First-principles data

* Ta₉VO₂₅ in I4̄, No. 82, nitrogen dopant on an oxygen site, 8g site at (0.06, 0.43, 0.49): r²SCAN with HSE06 band edges (remark: further charges may be stable) transition level above valence band (+3/-1) 1.89 eV, transition level below conduction band (+3/-1) 2.16 eV
* C₆H₁₂CaO₁₂Zn in C2/c, No. 15: HSE06 calculated least direct gap 6.20 eV, calculated band gap with spin-orbit coupling 6.14 eV
* Mg₄ZrTaFe₂Rh₈ in I4/mmm, No. 139: PET-OMat-S (machine-learned potential) volume 15.1 Å³/atom
* lanthanum manganese oxide in R3̄c, No. 167: HISS calculated band gap 0.00 eV [observed: LaMnO3 (Jahn-Teller distorted perovskite, Pnma): band gap 1.5 eV (single crystal, reflectance with Kramers-Kronig analysis)]